In experiments on unstrained Cu2NiSn (Fm-3m), the volume is 13.26 Å³/atom (diffraction). We ran GGA-PBEsol on Cu2NiSn [P4/mmm] (-1.5% uniaxial strain along [110]) and found that its volume is 13.2 Å³ per atom.
When Cd2Si3Se8 [P-4] is calculated with r²SCAN, the volume is 27.1 Å³ per atom.
We ran GGA-PBEsol on FrScTe2 [P63/mmc] and found that its volume is 35.1 Å³ per atom.
When Tl2SbBi [I-42d] is calculated with r²SCAN, the volume is 39.3 Å³ per atom.
When wurtzite SiGe [P63mc] (+1.2% biaxial strain in the (0001) plane) is calculated with PET-OMat-S (machine-learned potential), the volume is 22.4 Å³ per atom.
We ran PET-MAD-S 1.6 (machine-learned potential) on In4GeBi2S [I-42m] and found that its volume is 32.7 Å³ per atom.
When Zr2Co2Ni [Immm] (-1.6% biaxial strain parallel to (001)) is calculated with GGA-PBEsol, the volume is 14.4 Å³ per atom.
When Cu2AuAg6Sn3 [C2/m] is calculated with SOGGA, the volume is 17.0 Å³ per atom.
When Ga7P4Sb3 [R3m] (+1.5% biaxial strain parallel to (11-20)) is calculated with PET-OMat-S (machine-learned potential), the volume is 25.2 Å³ per atom.
We ran MACE-MPA-0 (machine-learned potential) on SnGe2SiO8 [P-4] and found that its volume is 17.9 Å³ per atom.
We ran GGA-PBEsol on Ag3PtGa3Ge2 [P-62m] and found that its volume is 17.2 Å³ per atom.
As measured, Na3AlF6 (P21/c) has a volume of 11.72 Å³/atom (diffraction). We ran r²SCAN on Na3AlF6 [P21/c] and found that its volume is 11.5 Å³ per atom.